Calculations on Pd3AuBi2Sb6 [R-3] with r2SCAN yield an unscreened Drude plasma frequency ħω_p of 3.38 eV, a lowest plasmon frequency of 15.37 eV, a localised surface plasmon Q factor (−ε1/ε2) for 633 nm light of 0.09, a total solar absorptance of an opaque surface of 36 %, a luminous transmittance of a 10 nm thick film of 13 % and a bandwidth of hyperbolic dispersion of 0.00 eV.
With r2SCAN, we obtain for YB2C2 [P4/mbm] an electrical resistivity along the a axis at 300 K of 17 μΩ-cm and an electrical resistivity along the c axis at 300 K of 17 μΩ-cm.
With r2SCAN, we obtain for Y5ScN6 [C2/m] (remark: without LO-TO splitting) an ω_max(Γ) of 586 cm-1.
With r2SCAN, we obtain for amorphous Fe0.63B0.19Si0.18 (remark: a learned potential made the glass) a density of 6.668 g/cm3, a mean coordination number of 11.775, an average distance between bonded atoms of 2.457 angstrom and an energy of formation from the elements of -0.056 eV per atom.
Calculations on Sb4MnSe8 [R-3m] with PBEsol yield a ΔHf of -0.21 eV per atom.
Calculations on a (110) slab of Ti2Ga3 [P4/m] (13.2 Å thick) with PBEsol yield a DOS near EF (about ±0.2 eV) of 0.740 states/eV per atom.
With r²SCAN+rVV10, we obtain for Pt2InF8 [C2/m] a DOS near EF (about ±0.4 eV) of 0.230 states/eV per atom.
With rSCAN, we obtain for A15 Nb3Si [Pm-3n] a calculated VBM–CBM gap of 0.00 eV. Experimentally, it has a band gap of 0 eV (a metal, no gap).